Simulation summary

According to r²SCAN, SrLa3Pd8 [P3m1] has a field gradient Vzz (Sr) of -0.43 ×10²¹ V/m², a field gradient's asymmetry (Sr) of 0.00, a quadrupole coupling size (Sr) of 3.17 MHz and a highest NQR line (Sr) of 0.529 MHz.
At the HSE06 level, a tantalum monovacancy in TaLi5O5 [C2/m] shows a transition level above valence band (-3/-5) of 3.65 eV and a transition level below conduction band (-3/-5) of 1.71 eV.
At the r²SCAN level, PdTi6N4 [Cmcm] shows a mean Bader charge (Pd) of -1.92 e, a mean Bader charge (Ti) of 1.56 e and a mean Bader charge (N) of -1.86 e.
At the BEEF-vdW level, Au2HgSiSe4 [I-42m] shows a volume of 27 Å³ per atom.
According to r2SCAN+rVV10, C18H12N2O [Pc] has a calculated band gap of 2.4 eV.
As measured, Ti8O15 (P-1) has a volume of 10.51 Å³/atom (diffraction). According to r²SCAN, Ti8O15 [C2/m] has a volume of 11 Å³ per atom.
According to MS-B86bl, HfTa2Si6 [C222] has a density of states within about 0.2 eV of the Fermi level of 0.207 states/eV per atom.
According to r2SCAN+U shifted to the HSE06 gap, V2CoSrNa2O8 [P21/c] has a refractive index at long wavelengths of 1.98, an electronic permittivity of 3.93, a refractive index at 589 nm of 2.04, a birefringence at long wavelengths of 0.009, a birefringence at 589 nm of 0.006 and a Abbe number of 22.